We ran r²SCAN on N5Sc4Zr in Immm and found that its distance to the convex hull is 4 meV atom⁻¹, its cohesive energy is 6.74 eV per atom, its density of states at the Fermi level is 0.14 per eV per atom, its band value of the electronic specific heat coefficient is 3.3 mJ/(mol K²) and its crystal density is 4.93 g cm⁻³. We ran r²SCAN+U on Ca5ClCr3O12 in P63 and found that its heat capacity Cv at 50 K is 76 J/(mol K), its heat capacity Cv at 100 K is 197 J/(mol K), its heat capacity Cv at 200 K is 338 J/(mol K), its heat capacity Cv at 298 K is 405 J/(mol K), its heat capacity Cv at 600 K is 483 J/(mol K) and its heat capacity Cv at 1000 K is 508 J/(mol K). When AlLaZn in Imm2 is calculated with r²SCAN, the distance to the convex hull is 3 meV atom⁻¹, the cohesive energy is 3.48 eV per atom, the density of states at the Fermi level is 0.33 per eV per atom, the band value of the electronic specific heat coefficient is 2.34 mJ/(mol K²) and the crystal density is 5.57 g cm⁻³. We ran PBEsol+DMFT on Co4NiPd4 in I4/mmm and found that its Sommerfeld coefficient γ is 275.94 mJ/(mol K²). We ran harmonic phonons in HSE06 (as a correction to r²SCAN's) on pyrite-type GeO2 (element: Ge) and found that its first phononic band gap edge ratio ω_top/ω_bottom from HSE06 (1 when there is no gap) is 1, its vibrational zero-point energy (ZPE) with the HSE06 hybrid functional is 84.4 meV atom⁻¹, its S_vib (298 K, HSE06) is 39.3 J/(mol K), its harmonic vibrational specific heat Cv at T = 298 K calculated with HSE06 is 50.4 J/(mol K), its centroid of the Ge partial vibrational density of states (VDOS) in HSE06 is 270 cm-1 and its Ge mean force constant ⟨F⟩ from HSE06 is 374 N/m. As measured, GeO2 (amorphous) has a heat capacity of 52 J/(mol K) (293 K). As measured, GeO2 (tetragonal, P42/mnm) has a standard entropy of 9.5 cal/(mol K) (298 K). When NiPd5 in Cmmm is calculated with PBEsol+DMFT, the Sommerfeld coefficient γ is 30.870 mJ/(mol K²). When AuCa4Mg in C2/c is calculated with r²SCAN, the distance to the convex hull is 71 meV atom⁻¹, the cohesive energy is 2.54 eV per atom, the density of states at the Fermi level is 0.81 per eV per atom, the band value of the electronic specific heat coefficient is 11.40 mJ/(mol K²), the crystal density is 3.15 g cm⁻³ and the energy of formation including the spin-orbit interaction is -0.305 eV per atom. When ordered Cs0.5Rb1.5Se in Pmc21 is calculated with r²SCAN+rVV10, the lattice vibrational entropy at 50 K is 39.6 J/(mol K), the lattice vibrational entropy at 100 K is 81.6 J/(mol K), the lattice vibrational entropy at 200 K is 130.5 J/(mol K), the lattice vibrational entropy at 298 K is 159.9 J/(mol K), the lattice vibrational entropy at 600 K is 211.8 J/(mol K) and the lattice vibrational entropy at 1000 K is 249.9 J/(mol K). We ran r²SCAN on B4FeZr in Pbam and found that its distance to the convex hull is 0.0 meV atom⁻¹, its cohesive energy is 6.49 eV per atom, its density of states at the Fermi level is 0.24 per eV per atom, its band value of the electronic specific heat coefficient is 3.42 mJ/(mol K²) and its crystal density is 5.98 g cm⁻³. When B20 FeGe is calculated with r²SCAN, the lattice vibrational entropy at 50 K is 4.2 J/(mol K), the lattice vibrational entropy at 100 K is 18.2 J/(mol K), the lattice vibrational entropy at 200 K is 43.8 J/(mol K), the lattice vibrational entropy at 298 K is 61.8 J/(mol K), the lattice vibrational entropy at 600 K is 95.4 J/(mol K) and the lattice vibrational entropy at 1000 K is 120.6 J/(mol K). In the lab, it shows a standard entropy of 65.7 J/(mol K) (cubic B20, single crystal, 298 K, integration of measured specific heat). We ran r²SCAN on PdPt2Sr2 in C2/c and found that its distance to the convex hull is 56 meV atom⁻¹, its cohesive energy is 4.61 eV per atom, its density of states at the Fermi level is 0.34 per eV per atom, its band value of the electronic specific heat coefficient is 4.00 mJ/(mol K²), its crystal density is 9.64 g cm⁻³ and its energy of formation including the spin-orbit interaction is -0.761 eV per atom. We ran r²SCAN+rVV10 on CsTlTe2Se4 in I-42m and found that its distance to the convex hull is 84 meV atom⁻¹, its cohesive energy is 2.73 eV per atom, its density of states at the Fermi level is 0.22 per eV per atom, its band value of the electronic specific heat coefficient is 4.08 mJ/(mol K²), its crystal density is 5.82 g cm⁻³ and its energy of formation including the spin-orbit interaction is -0.365 eV per atom. We ran PBEsol+DMFT on the (110) face of Co2CuPt2 in Imm2 (4.3 Å slab) and found that its Sommerfeld coefficient γ is 149.15 mJ/(mol K²). We ran r²SCAN on Mn4N3Zn in P63/mmc and found that its distance to the convex hull is 32 meV atom⁻¹, its cohesive energy is 4.07 eV per atom, its density of states at the Fermi level is 0.30 per eV per atom, its band value of the electronic specific heat coefficient is 5.76 mJ/(mol K²) and its crystal density is 6.40 g cm⁻³. When CuF6Rh in R-3 is calculated with r²SCAN, the lattice vibrational entropy at 50 K is 8.8 J/(mol K), the lattice vibrational entropy at 100 K is 39.2 J/(mol K), the lattice vibrational entropy at 200 K is 109.6 J/(mol K), the lattice vibrational entropy at 298 K is 169.6 J/(mol K), the lattice vibrational entropy at 600 K is 293.6 J/(mol K) and the lattice vibrational entropy at 1000 K is 392.0 J/(mol K). When Ba2S5SbZn in Cmc21 is calculated with r²SCAN+rVV10, the distance to the convex hull is 85 meV atom⁻¹, the cohesive energy is 4.08 eV per atom, the density of states at the Fermi level is 0.31 per eV per atom, the band value of the electronic specific heat coefficient is 6.48 mJ/(mol K²), the crystal density is 4.53 g cm⁻³ and the energy of formation including the spin-orbit interaction is -1.380 eV per atom. When SrCaRh2Zn in Imm2 is calculated with PBEsol+DMFT, the Sommerfeld coefficient γ is 4.535 mJ/(mol K²). We ran PBEsol+DMFT on HfPt9Ti2 in P-3m1 and found that its Sommerfeld coefficient γ is 7.86 mJ/(mol K²). When RbEu(NH2)3 in C2/c is calculated with r²SCAN, the distance to the convex hull is 0.0 meV atom⁻¹, the cohesive energy is 3.39 eV per atom, the density of states at the Fermi level is 0.17 per eV per atom, the band value of the electronic specific heat coefficient is 4.4 mJ/(mol K²) and the crystal density is 3.37 g cm⁻³. When Bi2InPd3 in Cmcm is calculated with r²SCAN, the distance to the convex hull is 36 meV atom⁻¹, the cohesive energy is 3.57 eV per atom, the density of states at the Fermi level is 0.46 per eV per atom, the band value of the electronic specific heat coefficient is 6.54 mJ/(mol K²), the crystal density is 10.86 g cm⁻³ and the energy of formation including the spin-orbit interaction is -0.322 eV per atom. We ran PBEsol on Fe3GaN in Pm-3m and found that its lowest ω_opt(Γ) (< 0 if imaginary) is 155.1 cm-1, its orientation-averaged linear thermal expansion coefficient αL(300 K) is 8.360 ppm/°C, its macroscopic Grüneisen parameter at room temperature is 1.976, its Cp at room temperature is 107.75 J/(mol K) and its entropy (298.15 K) is 123.60 J/(mol K). We ran r²SCAN on La3Zn2As6 in C2/m and found that its distance to the convex hull is 16 meV atom⁻¹, its cohesive energy is 4.00 eV per atom, its density of states at the Fermi level is 0.10 per eV per atom, its band value of the electronic specific heat coefficient is 2.6 mJ/(mol K²) and its crystal density is 6.45 g cm⁻³. When P2ScSe6 in R3 is calculated with r²SCAN+rVV10, the distance to the convex hull is 45 meV atom⁻¹, the cohesive energy is 3.61 eV per atom, the density of states at the Fermi level is 0.64 per eV per atom, the band value of the electronic specific heat coefficient is 13.59 mJ/(mol K²) and the crystal density is 4.14 g cm⁻³. We ran r²SCAN, harmonic on Ni2Sn in P63/mmc and found that its r2SCAN ratio of the top to the bottom of the first phonon gap (1 if gapless) is 1, its E_ZPE (r2SCAN) is 28.1 meV atom⁻¹ and its r2SCAN vibrational entropy at 298 K is 109.8 J/(mol K).